{"formula": "Ba2Fe3PdGe4", "sg": "P42/mcm", "case": "double counting: fixed, bands: r2scan, kelvin: 600", "xc": "r2SCAN+DMFT at 600 K with a fixed double counting, paramagnetic", "paramagnetic DMFT band gap [eV]": 0.0, "largest persistent on-site moment along one axis in the paramagnetic DMFT solution [μB]": 1.06, "largest DMFT instantaneous local moment m_inst along the spin quantisation axis [μB]": 2.07}
{"formula": "TiVN2", "sg": "P2/c", "case": "double counting: following, kelvin: 600", "xc": "PBEsol+DMFT at 600 K, paramagnetic", "paramagnetic DMFT band gap [eV]": 0.0}
{"formula": "Ti2CoPd5", "sg": "Cmcm, No. 63", "case": "double counting: fixed, bands: pbesol, kelvin: 600", "xc": "PBEsol+DMFT at 600 K with a fixed double counting, paramagnetic", "paramagnetic DMFT band gap [eV]": 0.0, "DMFT quasiparticle mass enhancement m*/mb": 1.68, "DMFT electronic specific heat coefficient per formula unit [mJ/(mol K²)]": 19.0, "largest persistent on-site moment along one axis in the paramagnetic DMFT solution [μB]": 0.65, "largest DMFT instantaneous local moment m_inst along the spin quantisation axis [μB]": 1.61}
{"formula": "Nb6Sn5", "sg": "Immm", "xc": "PBEsol+DMFT at 600 K with a fixed double counting, paramagnetic", "paramagnetic DMFT band gap [eV]": 0.0, "DMFT quasiparticle mass enhancement m*/mb": 1.12, "DMFT electronic specific heat coefficient per formula unit [mJ/(mol K²)]": 16.6, "instantaneous local moment (DFT+DMFT) [μB]": 1.762, "long-time local moment from DMFT [μB]": 0.12, "experiment": "band gap 0 eV (a metal, no gap)"}
{"formula": "VPd2", "sg": "C2/c, No. 15", "case": "double counting: fixed, bands: pbesol, kelvin: 600", "xc": "PBEsol+DMFT at 600 K with a fixed double counting, paramagnetic", "paramagnetic DMFT band gap [eV]": 0.0, "DMFT quasiparticle mass enhancement m*/mb": 1.70, "DMFT electronic specific heat coefficient per formula unit [mJ/(mol K²)]": 12.3, "largest persistent on-site moment along one axis in the paramagnetic DMFT solution [μB]": 1.00, "largest DMFT instantaneous local moment m_inst along the spin quantisation axis [μB]": 2.21}
{"formula": "Cr2GaN MAX phase", "case": "j: 0.62, double counting: fixed, bands: r2scan, kelvin: 600", "xc": "r2SCAN+DMFT at 600 K with J = 0.62 eV and a fixed double counting, paramagnetic", "paramagnetic DMFT band gap [eV]": 0.0, "largest persistent on-site moment along one axis in the paramagnetic DMFT solution [μB]": 1.38, "largest DMFT instantaneous local moment m_inst along the spin quantisation axis [μB]": 2.35}
{"formula": "NiRh3", "sg": "I4/mmm", "case": "double counting: fixed, bands: r2scan, kelvin: 600", "xc": "r2SCAN+DMFT at 600 K with a fixed double counting, paramagnetic", "paramagnetic DMFT band gap [eV]": 0.0, "DMFT quasiparticle mass enhancement m*/mb": 1.40}
{"formula": "CuB2O4 (copper metaborate)", "sg": "I-4, No. 82", "case": "double counting: following, bands: r2scan, kelvin: 600", "xc": "r2SCAN+DMFT at 600 K with no U on the anions, paramagnetic", "paramagnetic DMFT band gap [eV]": 2.4, "largest persistent on-site moment along one axis in the paramagnetic DMFT solution [μB]": 0.80, "largest DMFT instantaneous local moment m_inst along the spin quantisation axis [μB]": 0.91, "experiment": "CuB2O4 (tetragonal, I-42d): band gap 4.0 eV (single crystal, optical absorption)"}
{"formula": "Co2Ge", "sg": "Pnma", "xc": "r2SCAN+DMFT at 600 K with a fixed double counting, paramagnetic", "paramagnetic DMFT band gap [eV]": 0.0, "largest DMFT instantaneous local moment m_inst along the spin quantisation axis [μB]": 1.43, "largest persistent on-site moment along one axis in the paramagnetic DMFT solution [μB]": 0.34, "experiment": "Co2Ge (hexagonal, P63/mmc): band gap 0 eV (metallic, no gap)"}
{"formula": "beta-iron monoboride", "sg": "Pnma, No. 62", "case": "double counting: fixed, bands: r2scan, kelvin: 600", "xc": "r2SCAN+DMFT at 600 K with a fixed double counting, paramagnetic", "paramagnetic DMFT band gap [eV]": 0.0, "long-time local moment from DMFT [μB]": 0.79, "instantaneous local moment (DFT+DMFT) [μB]": 1.86, "experiment": "FeB (Pnma): band gap 0 eV (a metal, no gap)"}
{"formula": "C40 CrSi2", "sg": "P6222", "xc": "PBEsol+DMFT at 600 K with a fixed double counting, paramagnetic", "paramagnetic DMFT band gap [eV]": 0.3, "instantaneous local moment (DFT+DMFT) [μB]": 1.82, "long-time local moment from DMFT [μB]": 0.07, "experiment": "band gap 0.35 eV (C40, single crystal)"}
{"formula": "Fe3Si5", "sg": "I4/mcm, No. 140", "case": "double counting: fixed, bands: pbesol, kelvin: 600", "xc": "PBEsol+DMFT at 600 K with a fixed double counting, paramagnetic", "paramagnetic DMFT band gap [eV]": 0.0, "DMFT quasiparticle mass enhancement m*/mb": 1.30, "DMFT electronic specific heat coefficient per formula unit [mJ/(mol K²)]": 11.2, "largest persistent on-site moment along one axis in the paramagnetic DMFT solution [μB]": 0.23, "largest DMFT instantaneous local moment m_inst along the spin quantisation axis [μB]": 1.63}
{"formula": "Fe5Pt2", "sg": "R-3m, No. 166", "case": "j: 0.95, double counting: fixed, bands: r2scan, kelvin: 600", "xc": "r2SCAN+DMFT at 600 K with J = 0.95 eV and a fixed double counting, paramagnetic", "paramagnetic DMFT band gap [eV]": 0.0, "largest persistent on-site moment along one axis in the paramagnetic DMFT solution [μB]": 2.65, "largest DMFT instantaneous local moment m_inst along the spin quantisation axis [μB]": 2.84}
{"formula": "ZrTi5C6", "sg": "C2/m", "xc": "PBEsol+DMFT at 600 K with a fixed double counting, paramagnetic", "paramagnetic DMFT band gap [eV]": 0.0, "DMFT quasiparticle mass enhancement m*/mb": 1.04, "DMFT electronic specific heat coefficient per formula unit [mJ/(mol K²)]": 4.3, "largest DMFT instantaneous local moment m_inst along the spin quantisation axis [μB]": 1.49, "largest persistent on-site moment along one axis in the paramagnetic DMFT solution [μB]": 0.02}
{"formula": "NbWFe4", "sg": "P6_3mc, No. 186", "case": "double counting: fixed, bands: r2scan, kelvin: 600", "xc": "r2SCAN+DMFT at 600 K with a fixed double counting, paramagnetic", "paramagnetic DMFT band gap [eV]": 0.0, "DMFT quasiparticle mass enhancement m*/mb": 1.42, "DMFT electronic specific heat coefficient per formula unit [mJ/(mol K²)]": 23.7, "largest persistent on-site moment along one axis in the paramagnetic DMFT solution [μB]": 0.38, "largest DMFT instantaneous local moment m_inst along the spin quantisation axis [μB]": 1.82}
{"formula": "ScZr2NbFe8", "sg": "P3m1, No. 156", "xc": "r2SCAN+DMFT at 600 K with a fixed double counting, paramagnetic", "paramagnetic DMFT band gap [eV]": 0.0, "largest DMFT instantaneous local moment m_inst along the spin quantisation axis [μB]": 1.97, "largest persistent on-site moment along one axis in the paramagnetic DMFT solution [μB]": 0.80}
{"formula": "Ti6VFe5N2", "sg": "R-3m, No. 166", "case": "double counting: fixed, bands: pbesol, kelvin: 600", "xc": "PBEsol+DMFT at 600 K with a fixed double counting, paramagnetic", "paramagnetic DMFT band gap [eV]": 0.0, "DMFT quasiparticle mass enhancement m*/mb": 1.70, "DMFT electronic specific heat coefficient per formula unit [mJ/(mol K²)]": 82.9, "largest persistent on-site moment along one axis in the paramagnetic DMFT solution [μB]": 0.83, "largest DMFT instantaneous local moment m_inst along the spin quantisation axis [μB]": 1.98}
{"formula": "ZrFe5Si3", "sg": "P4/mmm, No. 123", "xc": "PBEsol+DMFT at 600 K with a fixed double counting, paramagnetic", "paramagnetic DMFT band gap [eV]": 0.0, "largest DMFT instantaneous local moment m_inst along the spin quantisation axis [μB]": 2.33, "largest persistent on-site moment along one axis in the paramagnetic DMFT solution [μB]": 1.84}
{"formula": "CrFe3NiAl5", "sg": "P4mm, No. 99", "case": "double counting: fixed, bands: r2scan, kelvin: 600", "xc": "r2SCAN+DMFT at 600 K with a fixed double counting, paramagnetic", "paramagnetic DMFT band gap [eV]": 0.0, "largest persistent on-site moment along one axis in the paramagnetic DMFT solution [μB]": 2.98, "largest DMFT instantaneous local moment m_inst along the spin quantisation axis [μB]": 3.33}
{"formula": "HfMn", "sg": "Fd-3m, No. 227", "xc": "PBEsol+DMFT at 600 K with a fixed double counting, paramagnetic", "paramagnetic DMFT band gap [eV]": 0.0, "DMFT quasiparticle mass enhancement m*/mb": 2.40, "DMFT electronic specific heat coefficient per formula unit [mJ/(mol K²)]": 19.1, "largest DMFT instantaneous local moment m_inst along the spin quantisation axis [μB]": 2.58, "largest persistent on-site moment along one axis in the paramagnetic DMFT solution [μB]": 1.60}
{"formula": "TaCoSi", "sg": "Pnma, No. 62", "xc": "PBEsol+DMFT at 600 K with a fixed double counting, paramagnetic", "paramagnetic DMFT band gap [eV]": 0.0, "DMFT quasiparticle mass enhancement m*/mb": 1.23, "DMFT electronic specific heat coefficient per formula unit [mJ/(mol K²)]": 1.9, "largest DMFT instantaneous local moment m_inst along the spin quantisation axis [μB]": 1.38, "largest persistent on-site moment along one axis in the paramagnetic DMFT solution [μB]": 0.08}
{"formula": "Co7Pt2B", "sg": "Cmcm, No. 63", "case": "double counting: fixed, bands: pbesol, kelvin: 600", "xc": "PBEsol+DMFT at 600 K with a fixed double counting, paramagnetic", "paramagnetic DMFT band gap [eV]": 0.0, "DMFT quasiparticle mass enhancement m*/mb": 2.79, "DMFT electronic specific heat coefficient per formula unit [mJ/(mol K²)]": 220.7, "largest persistent on-site moment along one axis in the paramagnetic DMFT solution [μB]": 1.11, "largest DMFT instantaneous local moment m_inst along the spin quantisation axis [μB]": 1.72}
{"formula": "Ti4C3O", "sg": "R-3m, No. 166", "xc": "PBEsol+DMFT at 600 K with a fixed double counting, paramagnetic", "paramagnetic DMFT band gap [eV]": 0.0, "DMFT quasiparticle mass enhancement m*/mb": 1.14, "DMFT electronic specific heat coefficient per formula unit [mJ/(mol K²)]": 8.2, "instantaneous local moment (DFT+DMFT) [μB]": 1.514, "long-time local moment from DMFT [μB]": 0.09}
{"formula": "Ti3CN2", "sg": "P-3m1, No. 164", "case": "double counting: following, bands: pbesol, kelvin: 600", "xc": "PBEsol+DMFT at 600 K, paramagnetic", "paramagnetic DMFT band gap [eV]": 0.0, "DMFT quasiparticle mass enhancement m*/mb": 1.16, "DMFT electronic specific heat coefficient per formula unit [mJ/(mol K²)]": 6.2, "long-time local moment from DMFT [μB]": 0.10, "instantaneous local moment (DFT+DMFT) [μB]": 1.46}
{"formula": "CaRh", "sg": "Cmcm, No. 63", "xc": "PBEsol+DMFT at 600 K with a fixed double counting, paramagnetic", "paramagnetic DMFT band gap [eV]": 0.0, "DMFT quasiparticle mass enhancement m*/mb": 1.20, "DMFT electronic specific heat coefficient per formula unit [mJ/(mol K²)]": 4.2, "largest DMFT instantaneous local moment m_inst along the spin quantisation axis [μB]": 1.14, "largest persistent on-site moment along one axis in the paramagnetic DMFT solution [μB]": 0.20}
{"formula": "Fe8Co2Cu", "sg": "C2/m, No. 12", "case": "double counting: fixed, bands: pbesol, kelvin: 600", "xc": "PBEsol+DMFT at 600 K with a fixed double counting, paramagnetic", "paramagnetic DMFT band gap [eV]": 0.0, "largest persistent on-site moment along one axis in the paramagnetic DMFT solution [μB]": 2.10, "largest DMFT instantaneous local moment m_inst along the spin quantisation axis [μB]": 2.49}
{"formula": "TcOsB4", "sg": "P-6m2", "xc": "PBEsol+DMFT at 600 K with a fixed double counting, paramagnetic", "paramagnetic DMFT band gap [eV]": 0.0, "DMFT quasiparticle mass enhancement m*/mb": 1.00, "DMFT electronic specific heat coefficient per formula unit [mJ/(mol K²)]": 2.6, "largest DMFT instantaneous local moment m_inst along the spin quantisation axis [μB]": 1.67, "largest persistent on-site moment along one axis in the paramagnetic DMFT solution [μB]": 0.00}
{"formula": "Co6Ni4Pd3Cu11", "sg": "I4/mmm, No. 139", "case": "double counting: fixed, bands: pbesol, kelvin: 600", "xc": "PBEsol+DMFT at 600 K with a fixed double counting, paramagnetic", "paramagnetic DMFT band gap [eV]": 0.0, "DMFT quasiparticle mass enhancement m*/mb": 2.30, "DMFT electronic specific heat coefficient per formula unit [mJ/(mol K²)]": 169.6, "largest persistent on-site moment along one axis in the paramagnetic DMFT solution [μB]": 1.00, "largest DMFT instantaneous local moment m_inst along the spin quantisation axis [μB]": 1.67}
{"formula": "Ni2Pd3Cu", "sg": "C2/m", "xc": "PBEsol+DMFT at 600 K with a fixed double counting, paramagnetic", "paramagnetic DMFT band gap [eV]": 0.0, "DMFT quasiparticle mass enhancement m*/mb": 2.05, "DMFT electronic specific heat coefficient per formula unit [mJ/(mol K²)]": 65.0, "largest DMFT instantaneous local moment m_inst along the spin quantisation axis [μB]": 1.06, "largest persistent on-site moment along one axis in the paramagnetic DMFT solution [μB]": 0.64}
{"formula": "Hf4CrC3P2", "sg": "P-3m1", "case": "double counting: fixed, bands: r2scan, kelvin: 600", "xc": "r2SCAN+DMFT at 600 K with a fixed double counting, paramagnetic", "paramagnetic DMFT band gap [eV]": 0.0, "largest persistent on-site moment along one axis in the paramagnetic DMFT solution [μB]": 1.86, "largest DMFT instantaneous local moment m_inst along the spin quantisation axis [μB]": 2.59}
{"formula": "TiV4NiGa2", "sg": "P-4m2, No. 115", "case": "double counting: fixed, bands: pbesol, kelvin: 600", "xc": "PBEsol+DMFT at 600 K with a fixed double counting, paramagnetic", "paramagnetic DMFT band gap [eV]": 0.0, "DMFT quasiparticle mass enhancement m*/mb": 1.31, "DMFT electronic specific heat coefficient per formula unit [mJ/(mol K²)]": 26.2, "largest persistent on-site moment along one axis in the paramagnetic DMFT solution [μB]": 0.31, "largest DMFT instantaneous local moment m_inst along the spin quantisation axis [μB]": 1.93}
{"formula": "NiNb8Si2Te8", "sg": "I222, No. 23", "case": "double counting: fixed, bands: pbesol, kelvin: 600", "xc": "PBEsol+DMFT at 600 K with a fixed double counting, paramagnetic", "paramagnetic DMFT band gap [eV]": 0.0, "largest persistent on-site moment along one axis in the paramagnetic DMFT solution [μB]": 0.17, "largest DMFT instantaneous local moment m_inst along the spin quantisation axis [μB]": 1.72}